Formula	Space group	Case	Theory	Calculated minimum direct band gap [eV]	measured
antifluorite Li₂Te	-	+2.4% uniaxial strain along [111]	HSE06	3.812	-
YInGa4Al2N8	Pm	+1.2% uniaxial strain along [100]	PBE0@PBE	3.262	-
zinc-blende AlAs	F4̄3m	-	PBE	1.753	smallest direct gap = 3.13 eV (Γ point)
Y2AlN3	P-3m1	-	PBEsol	1.387	-
ordered In₀.₂₅Ga₀.₇₅P	I4̄2m	on the lattice of InGa3As4	HSE06@PBE	1.250	-
ordered In₀.₅Ga₀.₅Te	-	nanosheet	HSEsol	2.050	-
AlInO₃	Cc	-	HSE06@PBE	3.922	-
BeTe	F-43m	-	GW (G0W0@LDA)	4.652	smallest direct gap = 4.1 eV (zinc blende, 300 K, optical reflection)
zinc-blende AlP	-	-	GW (G0W0@PBE)	4.121	smallest direct gap = 3.62 eV (zincblende, 298 K)
cubic ZnTe	-	at 1 GPa	PBE	1.418	ZnTe (zinc blende, F-43m) at ambient pressure: band gap = 2.25 eV
LiNCO	R3m	-	PBE0@PBE	7.225	-
cristobalite-like BPO₄	-	-1.5% uniaxial strain along [110]	HSE06	9.438	-
rutile GeO₂	-	-	HSE03	3.311	optical gap = 5.35 eV (rutile, direct-allowed transition)
LiBr	Fm3̄m	on the lattice of LiCl	HSE06@PBE	7.317	unstrained LiBr (rock salt, Fm-3m): band gap = 7.6 eV (mostly low-temperature values)
tetragonal TiPbO₃	P4mm	+1.6% biaxial strain in the (001) plane	GW (G0W0@PBE)	3.709	-
TiSiC₂	P6₃mc	at 5 GPa	PBEsol	0.955	-
GaInSc₂N₄	R3̄m	-	PBEsol	2.195	-
rock-salt SrS	Fm-3m	-	GW (G0W0@LDA)	4.561	smallest direct gap = 4.83 eV (NaCl type, single crystal, 2 K, direct gap at X point)
4H-SiC	-	-	revPBE	3.358	SiC (cubic, F-43m): smallest direct gap = 6.0 eV (300 K)
GeSi5N8	Pm	-	AM05	4.131	-
wurtzite AlN	P63mc	-	HSE06@PBE	5.537	band gap = 6.02 eV (298 K, direct)
antifluorite K₂Se	-	at 1 GPa	GW (G0W0@PBE)	4.111	-
SrMg2Sb2	P-3m1	-	GW (G0W0@PBE)	2.204	-
PtHfSi	F4̄3m	-1.2% biaxial strain in the (001) plane	GLLB-SC	2.559	-
Ga₃P₂Sb	I4̄m2	-	r2SCAN+D3(BJ)	0.922	Ga3P2Sb (alloy, F-43m): band gap = 1.7 eV (film, spectroscopic ellipsometry)
Be2C	Fm-3m	+3% biaxial strain in the (001) plane, other dimensions held	HSE06@PBE	4.524	-
c-BN	-	+1.2% uniaxial strain along [001]	PBE	8.666	BN (hexagonal (layered), P63/mmc): smallest direct gap = 6.42 eV (film, 300 K, photocurrent excitation spectroscopy)
hexagonal LaBr₃	-	-	PBE	3.192	band gap = 5.9 eV
Mg2GeO4	Fd-3m	+0.75% biaxial strain in the (001) plane	r2SCAN	3.970	Mg2GeO4 (spinel, Fd-3m): optical gap = 5.1 eV (film, spectroscopic ellipsometry)
Nowotny–Juza ZnLiAs	-	at 8 GPa	PBEsol	1.198	ZnLiAs (F-43m) at ambient pressure: band gap = 1.51 eV (300 K, optical absorption edge)
SnSiO4	I-4	-	RPBE	3.720	-
hexagonal La₂O₃	-	-1% uniaxial strain along [11-20]	PBEsol	3.868	La2O3 (C-form, Ia-3): optical gap = 5.6 eV (film, onset of strong absorption, UV absorption edge)